Simulation summary

RbFeSeS [C2/m, #12] | r²SCAN+rVV10 | VB1–VB2 splitting in the spin channel of the VBM 0.13 eV
Ca₆W₂N₆O [R3̄, #148], at a pressure of 3 GPa | PBEsol | calculated minimum vertical band gap 1.444 eV
wurtzite lithium chloride | HSE06 | optical dielectric constant 2.37 | n 1.54 | birefringence magnitude 0.008 | reflectivity below the band gap 0.045 | electronic polarisability 3.06 Å³ per formula unit [lab value: LiCl (Fm-3m): electronic permittivity 2.7 (table mostly at 300 K), refractive index 1.662 (at 589.3 nm, immersion method)]
ScVAs [Pnma, #62] | r²SCAN | enthalpy of formation -0.99 eV/atom
P in place of Si at the interface of Er3Si5(0001) on Si(111), 1.3×10¹⁴ per cm² | r²SCAN (remark: a lone dopant may differ; an idealized interface; this method failed its lab check) | n-type Schottky barrier ΦBn 0.11 eV | p-type Schottky barrier height 0.67 eV
Ba(N3)2 [P21/m] | r²SCAN | atomic volume 16.2 A^3/atom
Ca₇CrN₆ [Pbcn, #60] | r²SCAN shifted to the HSE06 gap | n (E ∥ a, λ = 589 nm) 2.72 | refractive index n along [010] at λ = 589 nm 3.58 | refractive index along the c axis at 589 nm 2.72
AgIn5Se4S4 [P-42m], holes | HSE06 + SOC | Seebeck coefficient at 900 K and a carrier concentration of 1e+18 cm⁻³ 733 uV/K | Seebeck coefficient at 900 K and a carrier concentration of 1e+19 cm⁻³ 550 uV/K | Seebeck coefficient at 900 K and a carrier concentration of 1e+20 cm⁻³ 352 uV/K | Seebeck coefficient at 900 K and a carrier concentration of 1e+21 cm⁻³ 152 uV/K
R-3m RbTmS2(10-14) on P21212 As2SO6(001) | r²SCAN+rVV10 with HSE06 band edges (remark: 4f levels left out) | valence-band edge of RbTmS₂ above that of As₂SO₆ 2.45 eV | conduction-band edge of RbTmS₂ above that of As₂SO₆ -0.0901 eV
Sc₃PtC₄ [Immm, #71] | r²SCAN | shear elastic modulus 126 GPa | modulus of elasticity 311 GPa | Poisson's ratio (μ) 0.23 | crystal density 6.67 g cm⁻³ | bulk modulus −V(∂P/∂V) 190 GPa | universal elastic anisotropy (AU) 0.12
3C-Ag (111) on top of hexagonal GaN (112̄0) | r²SCAN+rVV10 (remark: this method failed a lab check: work of separation) | work of separation 1.28 J/m2
Hf₃ZrO₈ [P1̄, #2], missing O atom (v_{O}), 2i site, fractional coordinates 0.43, 0.35, 0.83, growth regime where this defect forms most readily | r²SCAN with HSE06 band edges (remark: further charges may be stable) | defect formation energy of the +2 charge state for EF at the valence band edge -6.20 eV | defect formation energy of the +1 charge state for EF at the valence band edge -2.73 eV | defect formation energy of the 0 charge state for EF at the valence band edge 1.31 eV